Hg4Se3Te (R3m) (-1% (0001) biaxial strain) was studied in r2SCAN, where its lattice parameter a equals 4.405 Å, its c-axis length equals 43.97 Å, its mass density equals 7.869 g/cm³, its mean nearest-neighbour (NN) spacing equals 2.688 Å, its d_min(Hg–first shell) equals 2.653 Å and its longest center-to-vertex distance in the Hg coordination polyhedron equals 2.832 Å.
Within r2SCAN, BaPt2Al2 (Cmme) is found to have a lattice parameter a of 6.188 Å, a b-axis length of 6.484 Å and a c-axis length of 10.48 Å.
Al3P2As (P3m1) (at a pressure of 4 GPa) was studied in PBEsol, where its lattice parameter a equals 3.859 Å, its c-axis length equals 9.455 Å, its mass density equals 2.966 g/cm³, its mean nearest-neighbour (NN) spacing equals 2.348 Å, its d_min(Al–first shell) equals 2.335 Å and its longest center-to-vertex distance in the Al coordination polyhedron equals 2.416 Å.
Ag2Sc2S3Se (C2) was studied in r2SCAN, where its lattice parameter a equals 13.07 Å, its b-axis length equals 5.863 Å, its c-axis length equals 5.821 Å, its mass density equals 3.994 g/cm³, its mean nearest-neighbour (NN) spacing equals 2.489 Å and its angle β between the conventional lattice vectors a and c equals 116.3 °.
Mo3RuCo2Si3 (P3m1) was studied in r2SCAN, where its lattice parameter a equals 3.944 Å, its c-axis length equals 9.900 Å, its mass density equals 7.359 g/cm³, its mean nearest-neighbour (NN) spacing equals 2.398 Å and its minimum nearest-neighbour distance equals 2.356 Å.
Within r2SCAN, ZrNb3O6 (R-3) is found to have a lattice parameter a of 8.179 Å, a c-axis length of 14.56 Å, a mass density of 5.504 g/cm³, a mean nearest-neighbour (NN) spacing of 2.052 Å and an avg. distance from Nb to its 5 NNs of 2.137 Å.
Within r2SCAN, ZrCo3Al2 (P4/mmm) is found to have a lattice parameter a of 2.862 Å, a c-axis length of 9.336 Å, a mass density of 6.989 g/cm³ and a mean nearest-neighbour (NN) spacing of 2.507 Å.
CaLaIn4 (Imm2) was studied in r2SCAN, where its lattice parameter a equals 4.812 Å, its b-axis length equals 7.658 Å, its c-axis length equals 9.091 Å, its mass density equals 6.327 g/cm³, its mean nearest-neighbour (NN) spacing equals 3.085 Å and its d_min(Ca–first shell) equals 3.431 Å.
Within r2SCAN, Rh3Al4 (R-3m) is found to have a lattice parameter a of 4.187 Å, a c-axis length of 20.21 Å, a mass density of 6.766 g/cm³, a mean nearest-neighbour (NN) spacing of 2.515 Å and a minimum nearest-neighbour distance of 2.498 Å.
CoPt3Ni4 (C2) was studied in r2SCAN, where its lattice parameter a equals 5.225 Å, its b-axis length equals 14.74 Å, its c-axis length equals 3.627 Å, its mass density equals 14.51 g/cm³, its mean nearest-neighbour (NN) spacing equals 2.541 Å and its avg. distance from Ni to its 12 NNs equals 2.611 Å.
SrZrPd2 (P4/mmm) (-1.5% (001) biaxial strain) was studied in r2SCAN, where its lattice parameter a equals 3.399 Å, its mean nearest-neighbour (NN) spacing equals 2.938 Å, its d_min(Zr–first shell) equals 2.806 Å and its longest center-to-vertex distance in the Zr coordination polyhedron equals 2.806 Å.
Within HSE06, Ga2Se2Te (I41md) (-0.75% biaxial strain in the (001) plane) is found to have a lattice parameter a of 7.294 Å, a c-axis length of 10.93 Å, a mass density of 4.855 g/cm³, a mean nearest-neighbour (NN) spacing of 2.454 Å, a d_min(Te–first shell) of 2.561 Å and a longest center-to-vertex distance in the Te coordination polyhedron of 2.561 Å. In the lab, unstrained Ga2Se2Te (I41md) shows a = 7.261, c = 10.72 Å (diffraction).
Within HSE06+D3, C7H7ClO4 (P-1) (+1.5% (010) biaxial strain) is found to have a lattice parameter a of 3.825 Å, a b-axis length of 8.004 Å, a c-axis length of 13.18 Å, a mass density of 1.593 g/cm³, a mean nearest-neighbour (NN) spacing of 1.147 Å and a d_min(Cl–first shell) of 1.722 Å. Experimentally, C7H7ClO4 (P-1) has a = 3.729, b = 8.243, c = 13.056 Å (single crystal, 120 K, single-crystal diffraction, on the paper's own axes).
Na2ZnSn2S6 (Fdd2) was studied in B3LYP, where its lattice parameter a equals 13.226 Å, its b-axis length equals 24.529 Å and its c-axis length equals 7.476 Å. Measurements on Na2ZnSn2S6 (Fdd2) find a = 12.951, b = 23.58, c = 7.285 Å (293 K, diffraction, on the paper's own axes).
Within r2SCAN, Ga2BP3 (Cmc2_1) (under uniaxial strain of +0.75% in the [010] direction) is found to have a lattice parameter a of 10.87 Å, a b-axis length of 6.326 Å, a c-axis length of 5.947 Å, a mass density of 3.951 g/cm³, a mean nearest-neighbour (NN) spacing of 2.110 Å and a d_min(P–first shell) of 1.987 Å.
A zirconium dopant on a niobium site in Sc2NbSi2 (P4/mbm) (1-in-6 replacement) was studied in r2SCAN, where its lattice parameter a equals 6.931 Å, its c-axis length equals 3.777 Å, its average bond length at the dopant site (4 nearest neighbors) equals 2.774 Å and its volume change per atom equals 1.076 %.
Within r2SCAN, MgAgSn (I4/mmm) is found to have a lattice parameter a of 3.263 Å, a c-axis length of 24.41 Å, a mass density of 6.411 g/cm³, a mean nearest-neighbour (NN) spacing of 2.916 Å and a minimum nearest-neighbour distance of 2.846 Å.
Within r2SCAN, Y3PdLi2 (P4/mmm) is found to have a lattice parameter a of 3.617 Å, a c-axis length of 11.15 Å, a mass density of 4.406 g/cm³, a mean nearest-neighbour (NN) spacing of 3.126 Å and an avg. distance from Li to its 8 NNs of 3.224 Å.
Sc2Se2Te (Immm) (+1.5% (100) biaxial strain) was studied in r2SCAN, where its lattice parameter a equals 3.956 Å, its b-axis length equals 5.457 Å, its c-axis length equals 12.86 Å, its mass density equals 4.492 g/cm³, its mean nearest-neighbour (NN) spacing equals 2.740 Å and its d_min(Se–first shell) equals 2.693 Å.
Within PBEsol, RbLiSe (P4/nmm) is found to have a lattice parameter a of 4.566 Å, a c-axis length of 7.436 Å, a mass density of 3.671 g/cm³, a mean nearest-neighbour (NN) spacing of 2.905 Å and a minimum nearest-neighbour distance of 2.656 Å.
Within BEEF-vdW, rock-salt BaTe (Fm-3m) is found to have a lattice parameter a of 7.118 Å. Measurements on it find a = 7 Å (cF8).
alpha-ThSi2-type lanthanum digermanide (I4_1/amd) (under uniaxial strain of +1% in the [001] direction) was studied in r2SCAN, where its lattice parameter a equals 4.288 Å, its c-axis length equals 15.79 Å, its mass density equals 6.503 g/cm³, its mean nearest-neighbour (NN) spacing equals 2.794 Å, its d_min(Ge–first shell) equals 2.543 Å and its longest center-to-vertex distance in the Ge coordination polyhedron equals 2.578 Å. In experiments on unstrained LaGe2 (α-ThSi2 type, I41/amd), a = 4.321, c = 14.209 Å and the density is 7.059 g/cm³ (pycnometric).
A tin dopant on a germanium site in Ag2GeS3 (Cmc2_1) (1-in-6 replacement) was studied in r2SCAN, where its lattice parameter a equals 11.90 Å, its b-axis length equals 7.048 Å, its c-axis length equals 6.496 Å, its average bond length at the dopant site (4 nearest neighbors) equals 2.422 Å and its volume change per atom equals 1.520 %.
LaLu2TaO7 (Cmcm) was studied in r2SCAN, where its lattice parameter a equals 7.480 Å, its b-axis length equals 10.47 Å, its c-axis length equals 7.533 Å, its mass density equals 8.804 g/cm³ and its mean nearest-neighbour (NN) spacing equals 2.086 Å.